Calculated properties

When NNbV [No. 157] is calculated with MACE-MPA-0 (machine-learned potential), the atomic volume is 12.2 Å^3/atom. When Ba3O5Ti [No. 38] is calculated with DFT (r2SCAN), the atomic volume is 16.7 Å^3/atom. When AlCuGa4Te8 [No. 111] (-1.5% uniaxial strain along [001]) is calculated with DFT (PBEsol), the atomic volume is 29.2 Å^3/atom. We ran DFT (r2SCAN) on LiZn8Zr7 [No. 123] and found that its atomic volume is 18.0 Å^3/atom. We ran DFT (r2SCAN) on BeCd2Se4Zn [No. 160] and found that its atomic volume is 24.3 Å^3/atom. We ran DFT (r2SCAN) on B2 TlTm and found that its atomic volume is 25.9 Å^3/atom. Measurements on it find a volume of 25.55 Å³/atom (diffraction). We ran DFT (r2SCAN) on SrCaZnP2 [Cmc21] and found that its atomic volume is 24.5 Å^3/atom. When CuLiO2 [No. 12] is calculated with DFT (r2SCAN), the atomic volume is 9.3 Å^3/atom.